DFT results

[r²SCAN, harmonic] rock-salt aluminum nitride (AlN): vibrational entropy at 298 K by r2SCAN = 20.0 J/(mol K), lowest phonon among the waves that double the cell (negative if imaginary) by r2SCAN = 306 cm⁻¹, highest phonon at Γ without the LO shift by r2SCAN = 466 cm⁻¹, mean phonon frequency by r2SCAN = 500 cm⁻¹, zero-point energy by r2SCAN = 93.0 meV per atom, most imaginary phonon (negative, or 0 if there is none) by r2SCAN = 0 cm⁻¹; vs measured: AlN (F-43m): highest zone-centre phonon 646 cm⁻¹ (film, infrared spectroscopic ellipsometry); AlN (P63mc): standard entropy 20.2 J/(mol K) (single crystal, 298 K)
[PBEsol with the coupling to phonons] beta-WB (Cmcm): Sommerfeld coefficient γ = 3.19 mJ/(mol K²); vs measured: WB (I41/amd): Sommerfeld coefficient 2.12 mJ/(mol K²)
[PET-OMAD-S (machine-learned potential)] silver subfluoride (Ag2F): lowest optical phonon at the zone centre (negative if imaginary) = 81.38 cm⁻¹, mean linear thermal expansion coefficient at 300 K = 21.02 10⁻⁶/K, thermal expansion coefficient across the c axis at 300 K = 26.79 10⁻⁶/K, thermal expansion coefficient along the c axis at 300 K = 9.486 10⁻⁶/K, mean Grüneisen parameter at 300 K = 2.224, heat capacity at constant pressure at 300 K = 74.76 J/(mol K); vs measured: linear thermal expansion coefficient 23 10⁻⁶/K (295 K, neutron powder diffraction), linear thermal expansion coefficient 28 10⁻⁶/K (in the basal plane, 295 K, neutron powder diffraction)
[PET-MAD, anharmonic (SCPH), at 300 K (on a structure that the potential relaxed and DFT didn't)] CsRbNa2(O2)2 (P-3m1, No. 164), temperature: 300: volume at 300 K by SCPH in a learned potential = 17.91 Å³ per atom, vibrational entropy at 300 K by SCPH in a learned potential = 242.4 J/(mol K)
[a learned potential, harmonic, at constant volume, on a structure that the potential relaxed and DFT didn't] CaSiB5 (P4mm, No. 99): harmonic heat capacity at 298 K by a learned potential = 107.1 J/(mol K)
[a learned potential, harmonic, at constant volume, on a structure that the potential relaxed and DFT didn't] sodium zinc phosphate (NaZnPO4) (Cmcm, No. 63): harmonic heat capacity at 298 K by a learned potential = 120.4 J/(mol K)
[PET-OMAD, harmonic (on a structure that the potential relaxed and DFT didn't)] Cs2Rb2CdP2 (R-3m, No. 166), element: Rb: ratio of the lowest phonon gap's upper edge to its lower (1 if there is no gap) by a learned potential = 1.25, zero-point energy by a learned potential = 17.6 meV per atom, vibrational entropy at 298 K by a learned potential = 358.4 J/(mol K), harmonic heat capacity at 298 K by a learned potential = 169.4 J/(mol K), mean frequency of Rb's vibrations by a learned potential = 60 cm⁻¹, root-mean-square displacement of Rb along one axis at 298 K by a learned potential = 0.198 Å
[a learned potential, harmonic, on a structure that the potential relaxed and DFT didn't] Nb3Ge2 (P4/mbm), element: Ge: ratio of the lowest phonon gap's upper edge to its lower (1 if there is no gap) by a learned potential = 1, zero-point energy by a learned potential = 35.6 meV per atom, vibrational entropy at 298 K by a learned potential = 148.0 J/(mol K), mean frequency of Ge's vibrations by a learned potential = 216 cm⁻¹, root-mean-square displacement of Ge along one axis at 298 K by a learned potential = 0.061 Å
[GGA-PBEsol] B1 barium selenide (BaSe): mean linear thermal expansion coefficient at 300 K = 13.92 10⁻⁶/K, mean Grüneisen parameter at 300 K = 1.464, heat capacity at constant pressure at 300 K = 49.84 J/(mol K), entropy at 298.15 K = 91.12 J/(mol K); vs measured: standard entropy 89.6 J/(mol K) (298 K)
[GGA-PBEsol] laurite (ruthenium disulfide) (RuS2): lowest optical phonon at the zone centre (negative if imaginary) = 178.7 cm⁻¹, mean linear thermal expansion coefficient at 300 K = 5.953 10⁻⁶/K, mean Grüneisen parameter at 300 K = 1.496, heat capacity at constant pressure at 300 K = 62.19 J/(mol K), entropy at 298.15 K = 55.77 J/(mol K); vs measured: heat capacity 62.2 J/(mol K) (pyrite type, 298 K), standard entropy 56.04 J/(mol K) (powder, 298.15 K, adiabatic calorimetry)
[PET-OMAD-S (machine-learned potential)] NaBiSe2 (R-3m, No. 166): lowest optical phonon at the zone centre (negative if imaginary) = 78.04 cm⁻¹, mean linear thermal expansion coefficient at 300 K = 25.06 10⁻⁶/K, mean Grüneisen parameter at 300 K = 1.769, heat capacity at constant pressure at 300 K = 101.24 J/(mol K), entropy at 298.15 K = 175.40 J/(mol K)
[GGA-PBEsol] hexagonal-diamond Ge (P63/mmc), started as lonsdaleite: lowest optical phonon at the zone centre (negative if imaginary) = 42.04 cm⁻¹, mean linear thermal expansion coefficient at 300 K = 5.792 10⁻⁶/K, thermal expansion coefficient across the c axis at 300 K = 5.611 10⁻⁶/K, thermal expansion coefficient along the c axis at 300 K = 6.154 10⁻⁶/K, mean Grüneisen parameter at 300 K = 0.706, heat capacity at constant pressure at 300 K = 23.20 J/(mol K); vs measured: Ge (Fd-3m): linear thermal expansion coefficient 5.7 10⁻⁶/K (300 K), linear thermal expansion coefficient 5.8 10⁻⁶/K (p-type), Grüneisen parameter 0.7 (single crystal, from expansion and compressibility), heat capacity 23.3 J/(mol K) (298.15 K, evaluated compilation); Ge (diamond cubic, Fd-3m): linear thermal expansion coefficient 6 10⁻⁶/K (300 K)